| formula | space group | experiment | method | remark | result |
|---|---|---|---|---|---|
| Li$_3$VO$_4$·6H$_2$O | R3, No. 146 | - | r2SCAN | - | molar heat capacity at constant volume at 50 K 47 J/(mol K); molar heat capacity at constant volume at 100 K 125 J/(mol K); molar heat capacity at constant volume at 200 K 242 J/(mol K); molar heat capacity at constant volume at 298 K 320 J/(mol K); molar heat capacity at constant volume at 600 K 447 J/(mol K); molar heat capacity at constant volume at 1000 K 525 J/(mol K) |
| Li(O2)4 | R-3m | - | r2SCAN | - | vibrational entropy at 50 K 26.1 J/(mol K); vibrational entropy at 100 K 84.6 J/(mol K); vibrational entropy at 200 K 184.5 J/(mol K); vibrational entropy at 298 K 253.8 J/(mol K); vibrational entropy at 600 K 387.0 J/(mol K); vibrational entropy at 1000 K 493.2 J/(mol K) |
| GaAgYLa | F$\bar{4}$3m, No. 216 | - | r2SCAN | - | E above hull 48 meV/atom; cohesive energy of the solid 3.91 eV/atom; Fermi-level density of states 0.64 per eV per atom; unrenormalized Sommerfeld coefficient γ$_0$ 6.08 mJ/(mol K²); crystallographic density D$_x$ 6.57 g cm⁻³ |
| Ti$_5$B$_3$Si$_2$ | C2/m, No. 12 | - | PBEsol+DMFT | - | electronic specific heat coefficient 11.29 mJ/(mol K²) |
| InF$_2$ | C2/m, No. 12 | - | r2SCAN | - | molar heat capacity at constant volume at 50 K 17.1 J/(mol K); molar heat capacity at constant volume at 100 K 37.2 J/(mol K); molar heat capacity at constant volume at 200 K 58.8 J/(mol K); molar heat capacity at constant volume at 298 K 66.6 J/(mol K); molar heat capacity at constant volume at 600 K 72.6 J/(mol K); molar heat capacity at constant volume at 1000 K 74.1 J/(mol K) |
| Rh$_3$ZrB | Pm$\bar{3}$m, No. 221 | - | r2SCAN | - | E above hull 36 meV/atom; cohesive energy of the solid 6.44 eV/atom; Fermi-level density of states 0.017 per eV per atom; unrenormalized Sommerfeld coefficient γ$_0$ 0.20 mJ/(mol K²); crystallographic density D$_x$ 9.82 g cm⁻³ |
| GaSe | P-6m2 | standard entropy = 71.7 J/(mol K) (298 K, low-temperature calorimetry) | r2SCAN+rVV10 | - | vibrational entropy at 50 K 8.8 J/(mol K); vibrational entropy at 100 K 25.2 J/(mol K); vibrational entropy at 200 K 52.0 J/(mol K); vibrational entropy at 298 K 70.0 J/(mol K); vibrational entropy at 600 K 103.8 J/(mol K); vibrational entropy at 1000 K 129.0 J/(mol K) |
| LaCu5Au7 | Imm2 | - | r2SCAN | - | E above hull 14 meV/atom; cohesive energy of the solid 3.92 eV/atom; Fermi-level density of states 0.30 per eV per atom; unrenormalized Sommerfeld coefficient γ$_0$ 9.1 mJ/(mol K²); crystallographic density D$_x$ 14.16 g cm⁻³; spin-orbit-corrected formation energy per atom -0.282 eV/atom |
| BaPdGe2 | Pmmn | - | r2SCAN | - | E above hull 17 meV/atom; cohesive energy of the solid 4.14 eV/atom; Fermi-level density of states 0.30 per eV per atom; unrenormalized Sommerfeld coefficient γ$_0$ 2.84 mJ/(mol K²); crystallographic density D$_x$ 6.66 g cm⁻³ |
| CoRuZrSi$_2$ | I$\bar{4}$m2, No. 119 | - | PBEsol+DMFT | - | electronic specific heat coefficient 5.690 mJ/(mol K²) |
| Ni$_2$MgSc$_3$ | P4/mmm, No. 123 | - | r2SCAN | - | E above hull 7 meV/atom; cohesive energy of the solid 4.18 eV/atom; Fermi-level density of states 0.63 per eV per atom; unrenormalized Sommerfeld coefficient γ$_0$ 8.94 mJ/(mol K²); crystallographic density D$_x$ 4.17 g cm⁻³ |
| GaScZnO$_4$ | P4$_1$22, No. 91 | - | r2SCAN, quasi-harmonic to first order, at constant pressure, with the electrons' part, if any | - | heat capacity at constant pressure at 300 K (r2SCAN) 135.8 J/(mol K) |
| melt-quenched amorphous In$_{0.67}$Sn$_{0.18}$Zn$_{0.09}$Al$_{0.06}$O$_{1.55}$ | - | - | r2SCAN+rVV10 | a learned potential made the glass | vibrational entropy at 300 K 2.57 k_B per atom; zero-point energy 63.2 meV/atom |
| PdLaBa$_2$O$_6$ | Fm$\bar{3}$m, No. 225 | - | r2SCAN | - | E above hull 58 meV/atom; cohesive energy of the solid 5.21 eV/atom; Fermi-level density of states 0.55 per eV per atom; unrenormalized Sommerfeld coefficient γ$_0$ 13.1 mJ/(mol K²); crystallographic density D$_x$ 6.52 g cm⁻³ |
| Pt$_5$Ni | Cmmm, No. 65 | - | r2SCAN | - | E above hull 44 meV/atom; cohesive energy of the solid 5.54 eV/atom; Fermi-level density of states 0.74 per eV per atom; unrenormalized Sommerfeld coefficient γ$_0$ 10.44 mJ/(mol K²); crystallographic density D$_x$ 19.15 g cm⁻³; spin-orbit-corrected formation energy per atom -0.009 eV/atom |
| GaCo$_4$Ni$_3$ | P4/mmm, No. 123 | - | PBEsol+DMFT | - | electronic specific heat coefficient 113.68 mJ/(mol K²) |